Simulation summary

crystal & space group & experimental value & functional & bulk modulus [GPa] \\
\hline
monoclinic YScO$_{2}$(O$_{2}$) & Cm, monoclinic & - & r²SCAN & 172 \\
rhombohedral Ta$_{2}$O$_{3}$(SeO$_{4}$)$_{2}$ & R$\bar{3}$m, rhombohedral & - & r²SCAN+rVV10 & 66 \\
cubic SrNiGe & P2$_{1}$3, cubic & - & r²SCAN & 70 \\
trigonal LiSrNiF$_{6}$ & P$\bar{3}$1c, trigonal & - & r²SCAN+U & 63 \\
tetragonal Ca$_{2}$CuFeO$_{3}$Se & P4/nmm, tetragonal & - & PET-OMat-S (machine-learned potential) & 90 \\
tetragonal CaLa$_{2}$Zn & P4/mmm, tetragonal & - & r²SCAN & 25 \\
monoclinic RbAg(OH)$_{4}$ & C2/m, monoclinic & - & r²SCAN+rVV10 & 33 \\
orthorhombic Rb$_{2}$MgAlGe$_{2}$ & Pmma, orthorhombic & - & r²SCAN & 25 \\
Zn2GeSiBiSb3 & No. 1 & - & PET-OMAD-S (machine-learned potential) & 50 \\
ScNiRuGa & F-43m & - & r²SCAN & 167 \\
AgCrSe2 & R3m & bulk modulus = 57.8 GPa (roughly, at room temperature, from ultrasonic speeds of sound) & r²SCAN & 71 \\
orthorhombic Mg$_{2}$GeO$_{4}$ (magnesium orthogermanate) & Pnma, orthorhombic & bulk modulus = 124.6 GPa (powder, synchrotron XRD in a diamond-anvil cell) & r²SCAN & 123 \\
Sr3Ni4Zn2 & C2/m & - & r²SCAN & 51 \\
orthorhombic CaCo$_{2}$AsN & Cmcm, orthorhombic & - & r²SCAN & 112 \\
ilmenite iron(II) titanate & - & bulk modulus = 170 GPa (ilmenite, 298 K) & vdW-DF3-opt2, under hydrostatic pressure & 194 \\
Ni3Ti-type TiPd$_{3}$ & - & - & r²SCAN & 198 \\
monoclinic Sc$_{3}$Hf$_{2}$TiN$_{6}$ & C2/m, monoclinic & - & r²SCAN & 244 \\
CdTi4SnC2 & P-6m2 & - & PET-OMat-S (machine-learned potential) & 120 \\
rhombohedral KLiTlAs & R3m, rhombohedral & - & GGA-PBEsol & 21 \\
CeTa3O9 & C2/m & - & r²SCAN+U & 201 \\
Sr2MgSbAs & Cmc21 & - & r²SCAN+rVV10 & 41 \\
rhombohedral Sr$_{3}$MgAs$_{6}$O$_{18}$I$_{2}$ & R3, rhombohedral & - & r²SCAN+rVV10 & 59 \\
tetragonal ordered In$_{0.5}$Al$_{0.5}$Ni & P4/mmm, tetragonal & - & GGA-PBEsol & 152 \\
BaPd2Zn9 & I41/amd & - & r²SCAN & 82 \\
cubic Ag$_{3}$AsSe$_{4}$ & P$\bar{4}$3m, cubic & - & r²SCAN+rVV10 & 55 \\
monoclinic Pt$_{3}$RhTe$_{8}$ & C2/m, monoclinic & - & r²SCAN+rVV10 & 56 \\
trigonal DyMg$_{2}$Rh$_{3}$ & P$\bar{3}$m1, trigonal & - & r²SCAN & 124 \\
La2ZrO5 & Pnma & - & r²SCAN & 120 \\
rhombohedral Ni$_{2}$FeNbO$_{6}$ & R3, rhombohedral & - & r²SCAN+U & 192 \\
tetragonal CaYCo$_{4}$Ge$_{4}$ & P4/mmm, tetragonal & - & r²SCAN & 98 \\
tetragonal Ti$_{4}$Fe$_{5}$Al & P4/mmm, tetragonal & - & r²SCAN & 205 \\
orthorhombic SrAl$_{4}$Te$_{7}$ & Pmn2$_{1}$, orthorhombic & - & r²SCAN+rVV10 & 18 \\